Simulation summary

Crystal; Symmetry; Theory; Result; experimental value
LaMgZn2In; I-4m2; r2SCAN meta-GGA; "λe-ph 0.36; share of the total EPC constant due to the three lowest-frequency phonon branches 28 %; superconducting critical temperature Tc 0.00 K; anisotropic Tc 0.00 K; electronic specific heat coefficient γ including electron-phonon enhancement 7.4 mJ/(K² mol of formula units); N(EF) for both spins 0.46 per eV per atom"; -
D019 Fe₃Ga; -; DFT (PBEsol); "electron-phonon coupling strength in the minority spin channel 0.48; λtr (minority spin) 0.48"; -
rhombohedral Ge₅Te₆; R3̄m; r2SCAN meta-GGA; "λe-ph 0.89; share of the total EPC constant due to the three lowest-frequency phonon branches 28 %; superconducting critical temperature Tc 3.8 K; anisotropic Tc 4.1 K; Tc^McMillan 4.0 K; critical temperature Tc estimated with the Allen–Dynes equation 4.2 K"; -
rhombohedral Y₂Zn₁₇; R3̄m; r2SCAN meta-GGA; "λe-ph 0.29; share of the total EPC constant due to the three lowest-frequency phonon branches 10 %; superconducting critical temperature Tc 0.00 K; anisotropic Tc 0.00 K; electronic specific heat coefficient γ including electron-phonon enhancement 12 mJ/(K² mol of formula units); N(EF) for both spins 0.20 per eV per atom"; -
tetragonal Nb₄RuTa₄; I4/mmm; r2SCAN meta-GGA; "λe-ph 0.79; share of the total EPC constant due to the three lowest-frequency phonon branches 26 %; superconducting critical temperature Tc 5.5 K; anisotropic Tc 5.7 K; Tc^McMillan 6.0 K; critical temperature Tc estimated with the Allen–Dynes equation 6.2 K"; -
D019 Ni₃Zr; -; r2SCAN meta-GGA; "λe-ph 0.15; share of the total EPC constant due to the three lowest-frequency phonon branches 26 %; superconducting critical temperature Tc 0.00 K; anisotropic Tc 0.00 K; electronic specific heat coefficient γ including electron-phonon enhancement 5.6 mJ/(K² mol of formula units); N(EF) for both spins 0.51 per eV per atom"; -
monoclinic MoO₂; P2₁/c; r2SCAN meta-GGA; "λe-ph 0.22; share of the total EPC constant due to the three lowest-frequency phonon branches 6 %; superconducting critical temperature Tc 0.00 K; anisotropic Tc 0.00 K; electronic specific heat coefficient γ including electron-phonon enhancement 1.3 mJ/(K² mol of formula units); N(EF) for both spins 0.15 per eV per atom"; -
LaNiP; P63/mmc; r2SCAN meta-GGA; "λe-ph 0.33; share of the total EPC constant due to the three lowest-frequency phonon branches 17 %; superconducting critical temperature Tc 0.00 K; anisotropic Tc 0.00 K; electronic specific heat coefficient γ including electron-phonon enhancement 4.7 mJ/(K² mol of formula units); N(EF) for both spins 0.50 per eV per atom"; -
hexagonal BFe₄Lu; P6/mmm; DFT (PBEsol); "electron-phonon coupling strength in the minority spin channel 0.66; λtr (minority spin) 0.66"; -
orthorhombic AuInPdPt; Pmmm; r2SCAN meta-GGA; "λe-ph 0.13; share of the total EPC constant due to the three lowest-frequency phonon branches 38 %; superconducting critical temperature Tc 0.00 K; anisotropic Tc 0.00 K; electronic specific heat coefficient γ including electron-phonon enhancement 1.6 mJ/(K² mol of formula units); N(EF) for both spins 0.15 per eV per atom"; -
tetragonal CoNb₄Si; P4/mcc; r2SCAN meta-GGA; "λe-ph 0.73; share of the total EPC constant due to the three lowest-frequency phonon branches 14 %; superconducting critical temperature Tc 6.2 K; anisotropic Tc 6.7 K; Tc^McMillan 6.6 K; critical temperature Tc estimated with the Allen–Dynes equation 6.8 K"; superconducting temperature = 6 K
tetragonal Al₂Mg; I4₁/amd; r2SCAN meta-GGA; "λe-ph 0.46; share of the total EPC constant due to the three lowest-frequency phonon branches 13 %; superconducting critical temperature Tc 1.0 K; anisotropic Tc 1.1 K; Tc^McMillan 1.2 K; critical temperature Tc estimated with the Allen–Dynes equation 1.2 K"; -
hexagonal GaIrTa; P6̄2m; PBEsol+SOC; "λe-ph 0.46; share of the total EPC constant due to the three lowest-frequency phonon branches 22 %; superconducting critical temperature Tc 0.73 K; anisotropic Tc 1.0 K; Tc^McMillan 0.81 K; critical temperature Tc estimated with the Allen–Dynes equation 0.82 K"; -
rhombohedral PtTe; R3̄m; PBEsol+SOC; "λe-ph 0.46; share of the total EPC constant due to the three lowest-frequency phonon branches 57 %; superconducting critical temperature Tc 0.41 K; anisotropic Tc 0.43 K; Tc^McMillan 0.50 K; critical temperature Tc estimated with the Allen–Dynes equation 0.50 K"; superconducting temperature = 0.57 K (by resistivity, susceptibility and heat capacity, on single crystals)
tetragonal LaPdSb₂; P4/nmm; r2SCAN meta-GGA; "λe-ph 1.58; share of the total EPC constant due to the three lowest-frequency phonon branches 63 %; superconducting critical temperature Tc 6.8 K; anisotropic Tc 7.1 K; Tc^McMillan 6.4 K; critical temperature Tc estimated with the Allen–Dynes equation 7.3 K"; -
La2Ni2In; P4/mbm; r2SCAN meta-GGA; "λe-ph 0.71; share of the total EPC constant due to the three lowest-frequency phonon branches 22 %; superconducting critical temperature Tc 2.6 K; anisotropic Tc 2.7 K; Tc^McMillan 2.8 K; critical temperature Tc estimated with the Allen–Dynes equation 2.9 K"; electron–phonon coupling constant = 0.46 (single crystal, by McMillan's formula, McMillan equation), superconducting temperature = 0.89 K (on a single crystal)